La₃FeGaS₇ in P6₃; DFT-r2SCAN; band centre from the valence band top (filled shells, Ga 4s) -8.40 eV; electrons per atom (filled shells, Ga 4p) 1.6; electrons per atom (filled shells, S 3p) 4.7; band centre from the valence band top (filled shells, S 3p) -3.02 eV
KLiBeF₄ in P6₃, p-type carriers; r2SCAN+SOC (remark: The holes are so heavy that they may hop rather than move in bands, which the calculation assumes); highest power factor over relaxation time (300 K) 11 ×10¹⁰ W/(m K² s); highest power factor over relaxation time (600 K) 9.9 ×10¹⁰ W/(m K² s)
cubic BAs in F-43m; DFT-r2SCAN; mean linear thermal expansion at 300 K 4.3 ppm/K; mean linear thermal expansion from 300 to 1000 K 6.0 ppm/K; fully quasi harmonic thermal expansion at 300 K 4.3 ppm/K; mean Gruneisen parameter at 300 K 0.85; thermal pressure at 300 K 1.8 MPa/K; zero point swelling 0.77 % of volume [experiment: linear thermal expansion coefficient 3.85 10⁻⁶/K (cubic, X-ray diffraction), Grüneisen parameter 0.84 (300 K, from measured expansion)]
ScRbO2 in R-3m; DFT-r2SCAN; median energy of the optical transitions 8.786 eV
Sc₃Hf₄TaN₈ in R3̄m; DFT-r2SCAN; interband ε2 (3 eV) 1.4; interband ε2 (5 eV) 3.6
C₂₀H₁₆N₂O in P1̄; r2SCAN+rVV10; nearest neighbours (C–H) 1.08 Å; nearest neighbours (C–N) 1.30 Å; nearest neighbours (C–O) 1.36 Å; nearest neighbours (C–C) 1.37 Å
NaBiCu2F8 in I422; DFT-r2SCAN; mean phonon frequency (Na) 176 cm-1; mean phonon frequency (Bi) 110 cm-1; mean phonon frequency (Cu) 213 cm-1; mean phonon frequency (F) 275 cm-1
Ti₄MoGeSi₂ in Imm2, +2.4% biaxial strain in the (001) plane, other dimensions held; DFT-r2SCAN; mean distance to the nearest neighbour 2.679 Å; shortest distance from Si to its first shell of neighbours 2.674 Å; longest distance from Si to its first shell of neighbours 2.950 Å